Computed values

Ca2Ni3Ge (P63/mmc) by r2SCAN -> mean Bader basin volume V_Bader of Ca 12.7 Å³, mean Bader basin volume V_Bader of Ni 16.8 Å³, mean Bader basin volume V_Bader of Ge 19.7 Å³
La6UO12 (R-3) by HSE06 -> electronic dielectric constant 3.98, refractive index 2.00, optical birefringence 0.055, reflectance R (hν < Eg) 0.110, electronic polarisability 37.7 Å³ per formula unit
FeCo(110) [Pm-3m] on a SrTiN2(001) [P4/nmm] substrate by r²SCAN+rVV10 (remark: this method failed a lab check: work of separation) -> work of interfacial separation 1.21 J/m^2
Sc3Rh2In3 (P-62m) by PET-OMAD-S (machine-learned potential) -> lowest zone-centre optic mode frequency (negative when imaginary) 100.1 1/cm
NaUCl6 (C2/m) by r²SCAN+rVV10 -> magnetic moment on the uranium atom 1.09 μB
C18H18N4O8S2Zn (P-1) by r²SCAN+rVV10 -> C11 35.1 GPa, C12 9.8 GPa, C13 22.2 GPa, C22 29.0 GPa, C23 19.0 GPa, C33 126 GPa
NbRhZn (P-62m) by r2SCAN -> L* 81, redness (a*) -1, b* 4, colour coordinate C* (CIELAB) 4
MgCdZnHgTe4 (Pmm2), ε = +2% along [010], all other strain components zero by TASK -> theoretical bandgap 1.6 eV
SrMgSn2 (P4/mmm) by r2SCAN -> ρλ along the worst axis 15.5 ×10⁻¹⁶ Ω m²
ordered ZnSe0.5S0.5 (P-4m2) by r2SCAN (remark: signs depend on the cell's orientation) -> ionic contribution to the Pockels coefficient r51 -0.35 pm/V, ionic contribution to the Pockels coefficient r13 -0.35 pm/V
C40H24S2 (P-1) by r²SCAN+rVV10 -> avg. Bader charge (C) -0.05 e, avg. Bader charge (H) 0.06 e, avg. Bader charge (S) 0.26 e
pyrochlore Lu2Mn2O7 by r²SCAN+U -> phonon cutoff frequency 759 1/cm, centroid of the phonon DOS 379 1/cm, Debye temperature from the first moment of the phonon density of states 727 K, width of the widest forbidden frequency range between phonon bands 28 1/cm, phonon zero-point energy EZP 70.5 meV atom⁻¹, specific heat at constant volume at 298 K 0.356 J g⁻¹ K⁻¹
(221)-oriented Ta4ZnB surface (P4/nbm) by r2SCAN -> work function 4.2 eV
RbK2ReO4 (I-4) by GLLB-SC -> theoretical direct band gap 3.728 eV
AgMg2InS4 (Cm) by r²SCAN+rVV10 -> m*_DOS,e 0.23 m_0, DOS effective mass md* for holes 2.71 m_0, minimum energy separation to the next conduction band for states near the CBM 1.73 eV, smallest principal value of the conduction-band effective mass tensor 0.20 m_0, electron effective mass in the heaviest direction 0.30 m_0, energy separation between the CBM and the opposite-spin conduction band edge 0.00 eV
Pb2VO2F5 (P-1) by r2SCAN -> band center of the strongest IR absorption 869 1/cm, infrared intensity IIR of the strongest IR-active phonon 1603 km/mol, summed IR intensity ΣI_IR 5196 km/mol, wavenumber of the highest-lying longitudinal polar phonon 953 1/cm
Ca2MgPt4Ga3 (P-4m2) by r2SCAN -> EFG Vzz (Ca) 1.38 ×10²¹ V/m², η of the EFG at Ca 0.25, magnitude of e²qQ/h at the Ca site 1.37 MHz, highest nuclear quadrupole resonance frequency of calcium 0.291 MHz, EFG Vzz (Mg) 0.08 ×10²¹ V/m², η of the EFG at Mg 0.00
γ-glycine (C2H5O2N) by r2SCAN -> r2SCAN gap without SOC 5.53 eV [measured: optical gap = 4.86 eV (UV-vis transmission)]
crystalline Nb3Al deposited on a-ZrO2 by r2SCAN (remark: a learned potential made the glass; this method failed its lab check) -> Φm,eff 3.664 eV
In6MoO12 (R-3) by r²SCAN+SOC -> r2SCAN-calculated gap including spin-orbit effects 2.71 eV
NbPt2S4Se2 (C2/m), at 1.5 GPa by rev-vdW-DF2 -> electronic DOS in a window of about ±0.2 eV centered on the Fermi energy 0.513 states/eV per atom
β-Ga2O3, N_O center, site multiplicity 4, Wyckoff letter i, coordinates 0.5, 0, 0.76 by HSE06 -> spectral width of the emission at room temperature (h⁺ capture, initial q = -1) 0.66 eV
Cu2Cr3NbS8 (C2) by r2SCAN (remark: has imaginary modes; may be too low, without LO-TO splitting) -> phonon cutoff frequency 405 1/cm
BaSr2Y6O12 (P-6), 600 K by r2SCAN -> phonon thermal conductivity in the a direction inside one 100 nm grain 1.2 W/(m K), b-axis lattice thermal conductivity of a single 100 nm grain 1.2 W/(m K), c-axis lattice thermal conductivity of a single 100 nm grain 2.4 W/(m K)
KAgS2O7 (P-1) by r2SCAN -> E_f -1.4 eV atom⁻¹
In4SbN3 (P-43m) by HISS (remark: doubtful: it includes the strain energy of another functional's geometry) -> formation energy referenced to the F-43m phases of InSb and InN 405.0 meV atom⁻¹
Sr2Ru2Ga3 (C2/m) by r2SCAN -> R at λ = 450 nm 41 %, R at λ = 550 nm 48 %, R at λ = 633 nm 54 %, R at λ = 650 nm 54 %
Ba4Sn3O10 (I4/mmm), Ba on Sn's site, site 2a at 0 0 0 by r²SCAN with HSE06 band edges -> ZPL energy for electron capture by the -1 charge state 1.64 eV, relaxation energy for electron capture in charge state -1 1.39 eV, average phonon energy ⟨ħω⟩ for electron trapping at a defect of charge -1 44 meV, Huang–Rhys factor S (lower bound, electron capture, q = -1) 31.8, classical barrier for nonradiative electron capture in the -1 charge state 0.01 eV
ZnGa3Sn (P2_1/m) by r2SCAN -> ratio of absorption cross-section to particle volume for a small sphere suspended in water at wavelengths of 400 to 700 nm 6.3 μm²/μm³, ratio of absorption cross-section to particle volume for a small sphere suspended in water at wavelengths of 700 to 1350 nm 1.6 μm²/μm³
a-Ga0.8Y0.2O1.5/GaN gate stack by r²SCAN with hybrid band edges (remark: a learned potential made the glass) -> valence band discontinuity ΔEv (positive if higher in GaN) 1.029 eV
Ba3SrHf4O12 (Amm2), +3.6% biaxial strain parallel to (001) by PET-MAD-S 1.6 (machine-learned potential) (remark: doubtful) -> E_strained − E_unstrained 35.17 meV atom⁻¹, average in-plane stress (tensile positive) 10.52 GPa
C22H14N2 (P21/c), at 4 GPa by non-SCC DFTB+LJ (tight binding) (remark: doubtful) -> electron effective mass m* 5.05 m_0